Simulation summary

AlB2-type HfB₂ by PET-OMAD-S (machine-learned potential) => second-order elastic constant C44 221.1 GPa, highest Γ-point phonon frequency of the simulation cell 762.4 1/cm, ν_VRH 0.148, vL (polycrystal) 6.656 km/s, transverse elastic wave velocity in the polycrystal 4.279 km/s, Debye characteristic temperature from elastic data 654.6 K; vs lab value: Poisson's ratio = 0.12 (polycrystal), Debye temperature = 499 K (calorimetric, low temperature, acoustic modes only convention, low-temperature heat capacity)
ordered Sn₀.₂₅Si₀.₇₅ in P3m1, under biaxial strain of +2% in the (0001) plane by GGA-PBEsol => second-order elastic constant C44 35.11 GPa, strain-induced change in total energy 9.260 meV/atom, mean in-plane stress (negative in compression) 3.135 GPa, ν_VRH 0.235, vL (polycrystal) 5.792 km/s, transverse elastic wave velocity in the polycrystal 3.409 km/s
rutile IrO₂ by PET-OMAD-S (machine-learned potential) => second-order elastic constant C44 113.7 GPa, ν_VRH 0.343
Sr₂NCl in R3̄m by PET-OMAD-S (machine-learned potential) => second-order elastic constant C44 28.80 GPa, ν_VRH 0.248, vL (polycrystal) 4.688 km/s, transverse elastic wave velocity in the polycrystal 2.712 km/s, Debye characteristic temperature from elastic data 318.3 K
c-BN by GGA-PBEsol => second-order elastic constant C44 459.8 GPa, ν_VRH 0.122, calculated Vickers hardness (empirical relation) 58.89 GPa, vL (polycrystal) 16.06 km/s, transverse elastic wave velocity in the polycrystal 10.54 km/s, Debye characteristic temperature from elastic data 1906 K; vs lab value: C44 = 480 GPa, Poisson's ratio = 0.15 (cubic), Vickers hardness = 45 GPa (cubic, 298 K), longitudinal speed of sound = 16000 m/s (zinc blende, orientational average, inelastic X-ray scattering), transverse speed of sound = 11200 m/s (zinc blende, orientational average, inelastic X-ray scattering), Debye temperature = 1700 K (zincblende, derived from infrared spectrum, infrared spectroscopy)
fcc Au, under 3 GPa by GGA-PBEsol => second-order elastic constant C44 41.72 GPa, ν_VRH 0.432, vL (polycrystal) 3.432 km/s, transverse elastic wave velocity in the polycrystal 1.188 km/s, Debye characteristic temperature from elastic data 157.3 K; vs lab value: Au (Fm-3m) at ambient pressure: Poisson's ratio = 0.42, longitudinal speed of sound = 3240 m/s (293 K, hard drawn), transverse speed of sound = 1.2 km/s (polycrystal, 295 K); Au (cubic, Fm-3m) at ambient pressure: C44 = 42 GPa (single crystal, 296.5 K); Au (fcc, Fm-3m) at ambient pressure: Debye temperature = 170 K
scandium gallium nitride Sc₂GaN₃ in I4/mmm by PET-OMAD-S (machine-learned potential) => second-order elastic constant C44 163.9 GPa, ν_VRH 0.207, vL (polycrystal) 8.764 km/s, transverse elastic wave velocity in the polycrystal 5.325 km/s, Debye characteristic temperature from elastic data 795.9 K
intermetallic TaWTi₂ in Fm3̄m by GGA-PBEsol => second-order elastic constant C44 43.28 GPa, polarization-averaged intraband plasma energy 7.793 eV, ρ × λ (directional average) 3.878 10⁻¹⁶ Ω m², ν_VRH 0.404, vL (polycrystal) 4.401 km/s, transverse elastic wave velocity in the polycrystal 1.766 km/s
Hf2TiC2N in P-3m1 by SevenNet-l3i5 (machine-learned potential) => second-order elastic constant C44 157.6 GPa, ν_VRH 0.239, vL (polycrystal) 6.420 km/s, transverse elastic wave velocity in the polycrystal 3.758 km/s, Debye characteristic temperature from elastic data 547.6 K
intermetallic KSnBi in P6₃mc by PET-OMAD-S (machine-learned potential) => second-order elastic constant C44 12.16 GPa, ν_VRH 0.264, vL (polycrystal) 2.524 km/s, transverse elastic wave velocity in the polycrystal 1.430 km/s, Debye characteristic temperature from elastic data 141.3 K
intermetallic TiTaMo₂ in P4mm by MACE-MPA-0 (machine-learned potential) => second-order elastic constant C44 45.69 GPa, ν_VRH 0.358, vL (polycrystal) 5.299 km/s, transverse elastic wave velocity in the polycrystal 2.495 km/s, Debye characteristic temperature from elastic data 327.9 K
PdS in P42/mmc by PET-OMAD-S (machine-learned potential) => second-order elastic constant C44 13.61 GPa, ν_VRH 0.420, vL (polycrystal) 4.538 km/s, transverse elastic wave velocity in the polycrystal 1.689 km/s, Debye characteristic temperature from elastic data 216.4 K
ordered ZnS₀.₅Te₀.₅ in P3m1, under biaxial strain of -3% in the (0001) plane by GGA-PBEsol => second-order elastic constant C44 19.92 GPa, strain-induced change in total energy 18.39 meV/atom, mean in-plane stress (negative in compression) -3.982 GPa, ν_VRH 0.335, vL (polycrystal) 4.483 km/s, transverse elastic wave velocity in the polycrystal 2.234 km/s
hafnium tantalum niobium nitride HfTaNbN₃ in I4mm by PET-MAD-S 1.6 (machine-learned potential) => second-order elastic constant C44 85.19 GPa, ν_VRH 0.288, vL (polycrystal) 5.792 km/s, transverse elastic wave velocity in the polycrystal 3.162 km/s, Debye characteristic temperature from elastic data 470.4 K
HfSnTe4 in I-4 by PET-OMAD-S (machine-learned potential) => second-order elastic constant C44 11.03 GPa, ν_VRH 0.228, vL (polycrystal) 2.056 km/s, transverse elastic wave velocity in the polycrystal 1.221 km/s, Debye characteristic temperature from elastic data 122.2 K
sodium titanium sulfide NaTiS₂ in R3̄m by PET-OMAD-S (machine-learned potential) => second-order elastic constant C44 39.44 GPa, ν_VRH 0.245, vL (polycrystal) 6.014 km/s, transverse elastic wave velocity in the polycrystal 3.494 km/s, Debye characteristic temperature from elastic data 444.2 K
scandium indium aluminum nitride ScInAl₂N₄ in R3m by PET-MAD-S 1.6 (machine-learned potential) => second-order elastic constant C44 134.2 GPa, ν_VRH 0.240, vL (polycrystal) 8.720 km/s, transverse elastic wave velocity in the polycrystal 5.103 km/s, Debye characteristic temperature from elastic data 779.7 K
rock-salt CaSe, under 4 GPa by GGA-PBEsol => second-order elastic constant C44 27.67 GPa, ν_VRH 0.254, vL (polycrystal) 5.395 km/s, transverse elastic wave velocity in the polycrystal 3.098 km/s, Debye characteristic temperature from elastic data 357.0 K
ordered Sc₀.₅In₀.₅N in P3m1 by PET-MAD-S 1.6 (machine-learned potential) => second-order elastic constant C44 53.81 GPa, ν_VRH 0.340, vL (polycrystal) 6.122 km/s, transverse elastic wave velocity in the polycrystal 3.013 km/s, Debye characteristic temperature from elastic data 408.7 K
Al₃PAs₂ in I4̄m2 by PET-OMAD-S (machine-learned potential) => second-order elastic constant C44 49.10 GPa, ν_VRH 0.279, calculated Vickers hardness (empirical relation) 5.656 GPa, vL (polycrystal) 6.093 km/s, transverse elastic wave velocity in the polycrystal 3.376 km/s, Debye characteristic temperature from elastic data 399.3 K
bcc Rb by WC => second-order elastic constant C44 4.19 GPa, polarization-averaged intraband plasma energy 4.334 eV, ρ × λ (directional average) 21.91 10⁻¹⁶ Ω m²; vs lab value: C44 = 1.71 GPa (cubic, single crystal, 170 K), plasma energy = 3.65 eV (from optical plasma edge, core polarisation neglected)
ordered Si₀.₅Sn₀.₅ in P6̄m2, under biaxial strain of -0.8% in the (0001) plane by GGA-PBEsol => second-order elastic constant C44 27.84 GPa, strain-induced change in total energy 1.706 meV/atom, mean in-plane stress (negative in compression) -1.219 GPa, ν_VRH 0.257, vL (polycrystal) 5.008 km/s, transverse elastic wave velocity in the polycrystal 2.863 km/s
Ca2Sb in I4/mmm by PET-OMAD-S (machine-learned potential) => second-order elastic constant C44 23.36 GPa, ν_VRH 0.201, vL (polycrystal) 4.409 km/s, transverse elastic wave velocity in the polycrystal 2.696 km/s, Debye characteristic temperature from elastic data 283.9 K
ordered AlSb₀.₂₅As₀.₇₅ in I4̄2m by PET-OMAD-S (machine-learned potential) => second-order elastic constant C44 45.80 GPa, ν_VRH 0.264, calculated Vickers hardness (empirical relation) 5.257 GPa, vL (polycrystal) 5.292 km/s, transverse elastic wave velocity in the polycrystal 2.997 km/s, Debye characteristic temperature from elastic data 342.4 K
defect stannite In₂HgTe₄ by r²SCAN => second-order elastic constant C44 17.66 GPa, ν_VRH 0.275, vL (polycrystal) 2.710 km/s, transverse elastic wave velocity in the polycrystal 1.510 km/s, Debye characteristic temperature from elastic data 151.6 K; vs lab value: C44 = 21.4 GPa (defect stannite, single crystal, 77 K or room temperature, ultrasonic pulse superposition)
intermetallic RhPtNiAl₃ in P4mm by SevenNet-l3i5 (machine-learned potential) => second-order elastic constant C44 63.73 GPa, ν_VRH 0.423, vL (polycrystal) 4.992 km/s, transverse elastic wave velocity in the polycrystal 1.822 km/s, Debye characteristic temperature from elastic data 258.4 K
CaPd in Pm-3m, on the lattice of CaCd by GGA-PBE => second-order elastic constant C44 8.50 GPa, polarization-averaged intraband plasma energy 4.315 eV, ρ × λ (directional average) 19.03 10⁻¹⁶ Ω m², ν_VRH 0.210, vL (polycrystal) 2.631 km/s, transverse elastic wave velocity in the polycrystal 1.594 km/s
intermetallic TiNi₂Al in Fm3̄m by DFT-LDA => second-order elastic constant C44 107.5 GPa, ν_VRH 0.332, vL (polycrystal) 6.644 km/s, transverse elastic wave velocity in the polycrystal 3.335 km/s, Debye characteristic temperature from elastic data 485.9 K; vs lab value: Debye temperature = 411 K (calorimetric, low-temperature specific heat)
omega-phase Ti by PET-OMat-S (machine-learned potential) => second-order elastic constant C44 49.07 GPa, ν_VRH 0.252, vL (polycrystal) 6.400 km/s, transverse elastic wave velocity in the polycrystal 3.685 km/s, Debye characteristic temperature from elastic data 472.4 K; vs lab value: C44 = 70.5 GPa (300 K, measured polycrystal stiffness); Ti (P63/mmc): longitudinal speed of sound = 6100 m/s (298 K), transverse speed of sound = 3.12 km/s, Debye temperature = 420 K (compiled low-temperature limit); Ti (hcp, P63/mmc): Poisson's ratio = 0.321
tungsten aluminum nitride WAlN₂ in P3m1 by PET-OMat-S (machine-learned potential) => second-order elastic constant C44 78.30 GPa, ν_VRH 0.334, vL (polycrystal) 6.314 km/s, transverse elastic wave velocity in the polycrystal 3.155 km/s, Debye characteristic temperature from elastic data 470.6 K
tungsten tantalum carbide WTaC in R3m by SevenNet-l3i5 (machine-learned potential) => second-order elastic constant C44 51.79 GPa, ν_VRH 0.376, vL (polycrystal) 4.341 km/s, transverse elastic wave velocity in the polycrystal 1.938 km/s, Debye characteristic temperature from elastic data 273.2 K
ordered Ta₀.₅Nb₀.₅C in P3̄m1 by SevenNet-0 (machine-learned potential) => second-order elastic constant C44 115.0 GPa, ν_VRH 0.284, vL (polycrystal) 6.344 km/s, transverse elastic wave velocity in the polycrystal 3.487 km/s, Debye characteristic temperature from elastic data 507.0 K